LaHfNi2 (space group Amm2)
functional: PBEsol+DMFT
electronic heat capacity coefficient γ: 8.252 mJ/(mol K²)

Be1 Cd3 Te4 (space group P-43m)
functional: r2SCAN, harmonic, at constant volume
harmonic heat capacity at 298 K by r2SCAN: 189.6 J/(mol K)

Cr1 S8 Ti4 (space group R-3m)
functional: r2SCAN
energy above hull: 57 meV/atom
cohesive energy: 4.97 eV/atom
states at Fermi level: 0.54 per eV per atom
unenhanced Sommerfeld coefficient: 16.6 mJ/(mol K²)
density: 3.44 g/cm³

Ag2 Au1 Zn2 (space group C2/m)
functional: r2SCAN
energy above hull: 30 meV/atom
cohesive energy: 2.52 eV/atom
states at Fermi level: 0.24 per eV per atom
unenhanced Sommerfeld coefficient: 2.80 mJ/(mol K²)
density: 11.28 g/cm³
formation energy with spin-orbit coupling: -0.101 eV/atom

Ge3 O8 Pb1 (space group Cmmm)
functional: r2SCAN
lowest optical phonon at the zone centre (negative if imaginary): 102.1 cm⁻¹
mean linear thermal expansion coefficient at 300 K: 5.453 10⁻⁶/K
mean Grüneisen parameter at 300 K: 1.198
heat capacity at constant pressure at 300 K: 217.2 J/(mol K)
entropy at 298.15 K: 195.2 J/(mol K)

Pd3Bi4 (space group C2/m)
functional: r2SCAN
energy above hull: 17 meV/atom
cohesive energy: 3.31 eV/atom
states at Fermi level: 0.38 per eV per atom
unenhanced Sommerfeld coefficient: 6.30 mJ/(mol K²)
density: 11.57 g/cm³
formation energy with spin-orbit coupling: -0.190 eV/atom

B2 ZrCo
functional: r2SCAN
specific heat at 300 K: 0.323 J/(g K)
electrons part of heat capacity: 0.8 J/(mol K)

Co4 Ni7 Rh1 (space group P-1)
functional: r2SCAN
energy above hull: 18 meV/atom
cohesive energy: 4.74 eV/atom
states at Fermi level: 0.88 per eV per atom
unenhanced Sommerfeld coefficient: 24.8 mJ/(mol K²)
density: 9.49 g/cm³

Ag1 Ba6 Pt1 Rh2 (space group R3)
functional: r2SCAN
energy above hull: 77 meV/atom
cohesive energy: 3.47 eV/atom
states at Fermi level: 0.71 per eV per atom
unenhanced Sommerfeld coefficient: 16.7 mJ/(mol K²)
density: 5.64 g/cm³
formation energy with spin-orbit coupling: -0.288 eV/atom

Rb2Mn3S4 (space group Ibam)
functional: r2SCAN+rVV10
vibrational entropy (50 K): 42.3 J/(mol K)
vibrational entropy (100 K): 114.3 J/(mol K)
vibrational entropy (200 K): 229.5 J/(mol K)
vibrational entropy (298 K): 309.6 J/(mol K)
vibrational entropy (600 K): 460.8 J/(mol K)
vibrational entropy (1000 K): 574.2 J/(mol K)

ordered Sn0.1Si0.9 (space group Imm2)
functional: PET-OMAD-S (machine-learned potential)
lowest optical phonon at the zone centre (negative if imaginary): 65.58 cm⁻¹
mean linear thermal expansion coefficient at 300 K: 1.525 10⁻⁶/K
mean Grüneisen parameter at 300 K: 0.229
heat capacity at constant pressure at 300 K: 20.62 J/(mol K)
entropy at 298.15 K: 23.22 J/(mol K)

Bi2 Ir1 O8 Sc1 (space group Cmmm)
functional: r2SCAN
energy above hull: 102 meV/atom
cohesive energy: 4.71 eV/atom
states at Fermi level: 0.25 per eV per atom
unenhanced Sommerfeld coefficient: 7.2 mJ/(mol K²)
density: 8.23 g/cm³
formation energy with spin-orbit coupling: -1.431 eV/atom

Al1 V3 (space group P4/mmm)
functional: r2SCAN
energy above hull: 47 meV/atom
cohesive energy: 4.63 eV/atom
states at Fermi level: 0.47 per eV per atom
unenhanced Sommerfeld coefficient: 4.44 mJ/(mol K²)
density: 5.27 g/cm³

Co2 Pd1 Se4 (space group P-1), C2/m atomic arrangement
functional: PBEsol+DMFT
electronic heat capacity coefficient γ: 13.608 mJ/(mol K²)

TaNb2C3 (space group P63/mmc)
functional: r2SCAN, harmonic, at constant volume
harmonic heat capacity at 298 K by r2SCAN: 109.8 J/(mol K)

Bi1 Sb3 Se2 Y6 (space group C2/m)
functional: r2SCAN+rVV10
energy above hull: 13 meV/atom
cohesive energy: 5.11 eV/atom
states at Fermi level: 0.30 per eV per atom
unenhanced Sommerfeld coefficient: 8.5 mJ/(mol K²)
density: 6.28 g/cm³
formation energy with spin-orbit coupling: -1.570 eV/atom

Sc3P2Se (space group P-3m1)
functional: r2SCAN
energy above hull: 9 meV/atom
cohesive energy: 5.38 eV/atom
states at Fermi level: 0.24 per eV per atom
unenhanced Sommerfeld coefficient: 3.42 mJ/(mol K²)
density: 3.95 g/cm³

half-Heusler ScPtBi
functional: PBEsol
lowest optical phonon at the zone centre (negative if imaginary): 136.0 cm⁻¹
mean linear thermal expansion coefficient at 300 K: 9.397 10⁻⁶/K
mean Grüneisen parameter at 300 K: 1.756
heat capacity at constant pressure at 300 K: 72.75 J/(mol K)
entropy at 298.15 K: 114.78 J/(mol K)

Sn2 Y1 Zn1 (space group P4/nmm)
functional: r2SCAN
energy above hull: 32 meV/atom
cohesive energy: 3.51 eV/atom
states at Fermi level: 0.39 per eV per atom
unenhanced Sommerfeld coefficient: 3.72 mJ/(mol K²)
density: 7.00 g/cm³
formation energy with spin-orbit coupling: -0.483 eV/atom

Al2 Co4 Mo1 Ta1 (space group P4/mmm), (001) plane strained biaxially by -1.5%
functional: PBEsol+DMFT
electronic heat capacity coefficient γ: 65.176 mJ/(mol K²)

Co1 Ga1 Mn1 (space group I4mm)
functional: r2SCAN, harmonic
ratio of the lowest phonon gap's upper edge to its lower (1 if there is no gap) by r2SCAN: 1
zero-point energy by r2SCAN: 35.5 meV per atom
vibrational entropy at 298 K by r2SCAN: 88.2 J/(mol K)

N2 O1 Ti2 (space group I4/mmm)
functional: PBEsol
lowest optical phonon at the zone centre (negative if imaginary): 200.0 cm⁻¹
heat capacity at constant pressure at 300 K: 88.85 J/(mol K)
entropy at 298.15 K: 80.50 J/(mol K)

BiMg2MnO6 (space group R3)
functional: r2SCAN+U
vibrational entropy (50 K): 9 J/(mol K)
vibrational entropy (100 K): 35 J/(mol K)
vibrational entropy (200 K): 107 J/(mol K)
vibrational entropy (298 K): 175 J/(mol K)
vibrational entropy (600 K): 326 J/(mol K)
vibrational entropy (1000 K): 448 J/(mol K)

Co1 In2 Sc3 (space group P4/mmm), at a pressure of 10 GPa
functional: PBEsol+DMFT
electronic heat capacity coefficient γ: 12.996 mJ/(mol K²)

Ir1 O7 Ru2 (space group Pnma)
functional: PET-OMat, harmonic, at constant volume, on a structure that the potential relaxed and DFT didn't
harmonic heat capacity at 298 K by a learned potential: 184 J/(mol K)

Fe4 K1 Sb12 (space group Im-3), double counting: fixed, bands: r2scan, kelvin: 600
functional: r2SCAN+DMFT at 600 K with a fixed double counting
magnetic ions' share of the states at the poorer edge of the gap by DMFT, taken as 0 if there is no gap or a wide band sets it: 0.00 %
electronic heat capacity coefficient by DMFT: 105 mJ/(mol K²)

K1 Li1 O4 Zn3 (space group Cm), element: K
functional: r2SCAN, harmonic, at constant volume
harmonic heat capacity at 298 K by r2SCAN: 182.7 J/(mol K)

BaIn2Ga2 (space group I4/mmm)
functional: r2SCAN
energy above hull: 42 meV/atom
cohesive energy: 2.97 eV/atom
states at Fermi level: 0.34 per eV per atom
unenhanced Sommerfeld coefficient: 4.05 mJ/(mol K²)
density: 6.29 g/cm³

Gd1 Ir1 O6 Rb2 (space group Fm-3m)
functional: r2SCAN
energy above hull: 5 meV/atom
cohesive energy: 4.80 eV/atom
states at Fermi level: 0.53 per eV per atom
unenhanced Sommerfeld coefficient: 12.5 mJ/(mol K²)
density: 6.96 g/cm³
formation energy with spin-orbit coupling: -1.839 eV/atom

hexagonal FeGe (space group P6/mmm), (10-10) plane strained biaxially by -3%
functional: PBEsol+DMFT
electronic heat capacity coefficient γ: 29.60 mJ/(mol K²)
experiment: FeGe (P213): Sommerfeld coefficient = 10.6 mJ/(mol K²) (at low temperatures, from the heat capacity, on single crystals)

BaSn5 (space group P6/mmm)
functional: r2SCAN
energy above hull: 69 meV/atom
cohesive energy: 3.34 eV/atom
states at Fermi level: 0.48 per eV per atom
unenhanced Sommerfeld coefficient: 6.84 mJ/(mol K²)
density: 6.66 g/cm³
formation energy with spin-orbit coupling: -0.279 eV/atom
experiment: Sommerfeld coefficient = 10.8 mJ/(mol K²) (roughly, down to 0.4 K, by relaxation calorimetry, on a single crystal)

SnSe (space group Fmm2)
functional: r2SCAN+rVV10
energy above hull: 68 meV/atom
cohesive energy: 3.49 eV/atom
states at Fermi level: 0.04 per eV per atom
unenhanced Sommerfeld coefficient: 0.20 mJ/(mol K²)
density: 5.71 g/cm³
formation energy with spin-orbit coupling: -0.400 eV/atom
experiment: SnSe (Pnma): cohesive energy = 619 kJ/mol (heats of formation); SnSe (SOL-B): formation enthalpy = -22.6 kcal/mol (298 K); SnSe (orthorhombic, Pnma): density = 6.18 g/cm³